Simulation summary

La11Y5O24 (space group C2), electrons
functional: HSE06 + SOC
(PF/τ)_max (300 K): 3.1 ×10¹⁰ W/(m K² s)
(PF/τ)_max (600 K): 8.3 ×10¹⁰ W/(m K² s)
(PF/τ)_max (900 K): 14 ×10¹⁰ W/(m K² s)

trigonal CaAcReO₆ (space group P312)
functional: DFT (r2SCAN)
theoretical band gap: 2.4 eV

Al2O3 (space group C2/m)
functional: DFT (r2SCAN)
E_above_hull: 88 meV/atom
cohesive energy: 6.36 eV atom⁻¹
density ρ: 3.08 g/cm^3
lab value: density 3.56 g/cm³ (θ, monoclinic); Al2O3 (phase not stated): cohesive energy 6.3761 eV per atom (298 K, standard enthalpy of atomisation)

tetragonal Ba₃InSe₄Cl (space group I4/mcm)
functional: DFT (r2SCAN)
lattice constant a: 8.606 Å
lattice constant c: 15.22 Å
lab value: a = 8.536, c = 15.015 Å (153 K, diffraction)